Calculated properties

| crystal | space group | system | theory | result | experiment |
|---|---|---|---|---|---|
| Fr₃UF₇ | Cm | - | r²SCAN+U shifted to the HSE06 gap | index of refraction at 589 nm along a principal axis tilted 15° from a 1.53; refractive index (589 nm, 25° from c) 1.53; b-axis refractive index at 589 nm 1.54 | - |
| AlF3 | Pm-3m | - | r2SCAN | K_0 136 GPa | AlF3 (R-3c): bulk modulus = 53.06 GPa (powder, 295 K, diamond-anvil X-ray diffraction) |
| TiIr₄Al₅ | P4/mmm | - | r2SCAN | normalized volume derivative of the magnetic moment, (V/M)(dM/dV) 6.83; bulk modulus (K) 192 GPa | - |
| ZrSnS₂TeSe | Pm | 1 + 1 superlattice | rVV10 | ΔE_f -0.83 eV per atom | - |